According to r2SCAN, orthorhombic La$_2$Zn$_5$In (Cmcm, #63) has a plasma energy ħω_p of 2.60 eV, a Fermi velocity v$_F$ (rms) of 3.47 ×10⁵ m/s, a ρλ of 27.4 ×10⁻¹⁶ Ω m², a minimum plasma frequency of 2.24 eV, an ω$_p$,max of 2.92 eV and a ρλ product along the best axis of 22.9 ×10⁻¹⁶ Ω m².
At the r2SCAN level, K in Ru shows a change in stacking fault energy per unit solute concentration of -75.213 mJ/m² per at.%, a γ$_{SF}$ of the pure metal of 702.062 mJ/m² and a solute misfit volume of 9.027 Å^3.
At the DD-RSH-CAM with spin-orbit coupling level, tetragonal ordered Hg$_{0.75}$Zn$_{0.25}$Au$_2$O$_4$ (P-4m2, #115) shows a calculated band gap E$_g$ of 3.01 eV.
At the r²SCAN with HSE06's shift level, amorphous La54Si28Ta18 oxide (remark: a learned potential made the glass) shows a calculated Tauc-plot optical bandgap of 5.478 eV and an optical constant n at 633 nm of 1.931.
At the r²SCAN+rVV10 shifted to the HSE06 gap level, monoclinic Cs$_3$YSc$_2$Se$_6$ (C2/m, #12) shows a calculated absorption threshold measured from the band-gap energy of 0.84 eV, a photon energy at which the direct absorption coefficient reaches 10 μm⁻¹ of 3.25 eV, a direct absorption coefficient at 589 nm of 0.00 per μm and a theoretical maximum power conversion efficiency of a 0.5 μm thick solar cell from direct absorption of 2.3 %.
According to HSE06, monoclinic Fr$_2$Na$_3$Br$_5$ (C2/m, #12) has a calculated band gap E$_g$ of 4.96 eV.
According to r²SCAN+U, monoclinic Na$_2$CeVO$_4$ (P2/m, #10) has a largest sphere-integrated spin magnetic moment of 2.11 μ_B.
According to r2SCAN, Rb2BaMo2O8 (R-3m) (remark: has imaginary modes) has a phonon ω$_{min}$ (imaginary modes negative) of -48 cm^-1, an ω$_{max}$ of 931 cm^-1 and a highest zone-center longitudinal optical phonon frequency of 931 cm^-1.
At the r²SCAN+rVV10 level, trigonal NiTeS (P3m1, #156) shows a plasma energy ħω_p of 4.32 eV, a Fermi velocity v$_F$ (rms) of 5.90 ×10⁵ m/s, a ρλ of 16.5 ×10⁻¹⁶ Ω m², a minimum plasma frequency of 4.25 eV, an ω$_p$,max of 4.36 eV and a ρλ product along the best axis of 16.1 ×10⁻¹⁶ Ω m².
At the r2SCAN level, tetragonal InSn (P4/mmm, #123) (uniaxial strain ∥ [100]: -2%) (remark: doubtful: the k-mesh, or the interpolation on it, may be too coarse) shows a unit-cell edge length c of 5.294 Å, a density ρ of 7.261 g/cc, a mean nearest-neighbour distance of 3.136 Å, a minimum distance from Sn to its nearest neighbors of 3.136 Å, a maximum first-shell Sn–neighbour separation r$_{max}$ of 3.472 Å and a mean strain normal to the load axis of 0.611 %.
At the PBEsol level, ScAlN2 (R-3m) (at 16 GPa) shows a calculated band gap E$_g$ of 0.55 eV.
At the r2SCAN level, PbP6N12H4 (Fmm2) shows a valence-band separation E$_{v1}$ − E$_{v2}$ of 0.69 eV.
At the r²SCAN with HSE06 band edges level, the C$_{\mathrm{N}}$ defect in tetragonal SrMg$_3$SiN$_4$ (I4$_1$/a, #88) (16f site at (0.05, 0.08, 0.2)) shows a luminescence band width at 300 K for capture of an electron by the defect with charge 0 of 0.58 eV.
At the r²SCAN+rVV10 level, triclinic C$_{14}$H$_{18}$F$_6$N$_2$O$_2$ (P-1, #2) shows an atomic volume of 8.5 Å3/atom. As measured, C14H18F6N2O2 (P-1) has a volume of 8.96 Å³/atom (105 K, diffraction).
At the r2SCAN level, orthorhombic MgNiAl (Pnma, #62) shows a DOS at the Fermi level of 0.42 per eV per atom.
According to r2SCAN, monoclinic GaP$_3$O$_9$ (gallium metaphosphate) (P2$_1$/c, #14) has a calculated minimum direct band gap of 6.23 eV.